- Sm9Sb5O5 [P4/n, tetragonal]: r²SCAN per-atom electron population of the occupied O(2p) states 4.8, occupied O 2p band center relative to the Fermi level -5.68 eV
- TiNb5Co6 [Immm, orthorhombic]: r²SCAN Vzz(Ti) 0.26 ×10²¹ V/m², Ti-site field-gradient asymmetry parameter 0.98, magnitude of the Ti quadrupole coupling constant 1.54 MHz, highest ν_NQR(Ti) 0.297 MHz
- Na2Fe2Br7 [P1, triclinic]: r2SCAN+U+rVV10 convex hull distance ΔE_hull 77 meV atom⁻¹, volumetric mass density 3.57 g/cc
- V2CrRu [Fm-3m, cubic]: r²SCAN V atomic magnetic moment μ(V) 1.04 μB, Cr atomic magnetic moment μ(Cr) -1.76 μB, Ru atomic magnetic moment μ(Ru) -0.46 μB
- ZrTiSnS6 [Cm, monoclinic]: r2SCAN+rVV10 volume per atom 22.0 Å³/atom
- Ca3Au8Ge3 [C2/m, monoclinic]: r²SCAN mean Ca Bader volume 13.6 Å^3, mean Au Bader volume 23.9 Å^3, mean Ge Bader volume 17.3 Å^3
- β-gallium oxide, Cd_Ga center, Wyckoff 4i, x = 0.34, y = 0, z = 0.19, growth conditions giving the defect its lowest formation energy: r2SCAN with HSE06 band edges formation energy for EF in the middle of the band gap 1.76 eV
- CaRh2Si [P63/mmc]: r²SCAN first-neighbor distance r(Rh–Si) 2.36 Å, first-neighbor distance r(Ca–Rh) 3.03 Å, nearest-neighbour Ca–Ca distance 3.09 Å
- WMoTe4 [Cmm2, orthorhombic]: r²SCAN (remark: signs depend on the cell's orientation) nonlinear optical coefficient d33 -7.39 pm/V, nonlinear optical coefficient d32 -6.70 pm/V, nonlinear optical coefficient d31 6.20 pm/V
- zircon-type hafnium silicate, B_Si–F_O pair: HSE06 pair binding energy (positive = bound) for EF at the VBM 0.27 eV, pair binding energy (positive = bound) for EF at midgap 1.70 eV, pair binding energy (positive = bound) for neutral defects 6.76 eV
- hcp silver, +2% isotropic strain within the (11-20) plane: EAM (force field) lowest ω_opt(Γ) (< 0 if imaginary) 67.36 cm^-1
- SrPdAgAsSb [P4/nmm, tetragonal]: HSE06 DOS within ~0.2 eV of EF 0.354 states/eV per atom
- Sc12TiIn3 [P4/mmm, tetragonal]: r²SCAN ⟨q_Bader⟩(Sc) 0.84 e, ⟨q_Bader⟩(Ti) -2.24 e, ⟨q_Bader⟩(In) -2.40 e
- Zr5Ge2As2 [Cmce, orthorhombic]: r²SCAN per-atom electron population of the occupied Zr(4d) states 3.1, occupied Zr 4d band center relative to the Fermi level -2.37 eV, per-atom electron population of the occupied Ge(4s) states 1.3, occupied Ge 4s band center relative to the Fermi level -9.39 eV, per-atom electron population of the occupied Ge(4p) states 3.0, occupied Ge 4p band center relative to the Fermi level -3.31 eV
- Si, Cl migration by the interstitial mechanism, diamond-cubic, charge +1: RPA+ on HSE06's orbitals (remark: The program warned of excitonic_instability at the lowest form or on the highest hop, so an electronic state may not be the lowest; At the highest saddle the closed shell isn't the lowest electronic state; HSE06's gap at that k-point is only 0.25 eV in one structure, and the RPA is unsure at small gaps; The program warned of excitonic_instability; not checked against measurements) migration energy Em for 3D transport 2.24 eV
- monoclinic barium bismuthate [C2/m, monoclinic]: r2SCAN shifted to the HSE06 gap n(0) 2.72, optical dielectric constant 7.37, n at 589 nm 1.89, birefringence Δn at long wavelengths 0.096, birefringence at a wavelength of 589 nm 0.184, direct absorption edge (α = 1 μm⁻¹) 1.77 eV [lab value: electronic permittivity 5 (fit of reflectivity spectra)]
- RbCdZrF7 [Cmcm, orthorhombic]: r²SCAN electron effective mass m* 0.64 m₀
- Ag6AuSb [P4/mmm, tetragonal], recoil-free γ-ray resonance absorption by antimony-121: r²SCAN Sb isomer shift relative to InSb -1.53 mm/s, Sb quadrupole coupling constant 2.44 mm/s, Vzz(Sb) -5.57 ×10²¹ V/m², Sb-site field-gradient asymmetry parameter 0.00
- YInSe3 [P21/m, monoclinic]: r2SCAN+rVV10 calculated band gap Eg 1.49 eV
- Ca2CoSbO6 [P21/m, monoclinic]: r2SCAN+U mean Ca Bader volume 11.3 Å^3, mean Co Bader volume 7.8 Å^3, mean Sb Bader volume 8.6 Å^3, mean O Bader volume 12.8 Å^3
- Ca3Si9B36C [R3m, rhombohedral], for T = 300 K: r²SCAN lattice heat conductivity 35 W/m·K, isotopically pure lattice thermal conductivity 37 W/m·K, κL at 100 nm grain size 9.9 W/m·K, thermal diffusivity of the lattice 16 mm²/s, volumetric specific heat at constant volume 2.18 MJ/(m³ K), heat-capacity-weighted anharmonic linewidth-to-frequency ratio in percent 0.27
- Cu3Fe3Sc5CrO15 [P31m]: r2SCAN+U ΔHf -2.58 eV/atom
- SrSnTeO6 [P312, trigonal], Sb_Sn center, under the most favorable growth conditions for the defect: r2SCAN with HSE06 band edges (remark: further charges may be stable) formation energy at the VBM for charge state +1 -2.95 eV, formation energy at the VBM for charge state -1 5.67 eV
- RbCl(110) on top of rhombohedral BaTiO3(11-20), lattice match 2: r2SCAN+rVV10 with HSE06 band edges hole barrier from RbCl into BaTiO3 -1.02 eV, electron barrier from BaTiO3 into RbCl 1.61 eV
- anti-La2O3-type magnesium nitride: r²SCAN volumetric mass density 2.93 g/cc, energy above the lowest-energy combination of other phases 133 meV atom⁻¹, cohesive energy (E_coh) 3.73 eV/atom [lab value: Mg3N2 (Ia-3): cohesive energy 439.58 kcal/mol (0 K); Mg3N2 (cubic, Ia-3): density 2.71 g/cm³ (298 K)]
- C9H8ClN9O6 [P-1, triclinic]: r2SCAN+rVV10 convex hull distance ΔE_hull 557 meV atom⁻¹, cohesive energy (E_coh) 4.58 eV/atom, volumetric mass density 1.80 g/cc
- Fm-3m SrSe(100) on F-43m ZrCoBi(100): r2SCAN+rVV10 with HSE06 band edges hole barrier from SrSe into ZrCoBi -1.95 eV, electron barrier from ZrCoBi into SrSe -0.308 eV
- PrPdCd [P-62m, hexagonal]: r²SCAN ωp (E ∥ a) 2.9 eV, Drude plasma energy ħω_p in the c direction 4.2 eV
- Sr2CaAl9 [R-3m, rhombohedral], Y_Sr center, 1 of 8 replaced: r²SCAN a-axis length 5.732 Å, c-axis lattice parameter 26.91 Å, average distance from the impurity site to the 16 nearest atoms 3.381 Å, per-atom volume change ΔV/V0 -1.109 %
- NiSi0.5Ge0.5(010)//Si0.5Ge0.5(001) interface, Ir on Ni site, 1.62×10¹⁴ atoms/cm²: HSE06 (remark: an idealized interface; the same calculation in r2SCAN failed its lab check) energy to transfer the dopant from the NiSi0.5Ge0.5 interior to the interface -0.34 eV, electron Schottky barrier height shift, doped minus undoped 0.05 eV
- Fe2Pd8Pt [C2/m, monoclinic]: r²SCAN mean Fe Bader volume 10.5 Å^3, mean Pd Bader volume 15.3 Å^3, mean Pt Bader volume 17.3 Å^3
- Ag2RuF6 [P4/mnc, tetragonal]: r²SCAN ΔHf -1.64 eV/atom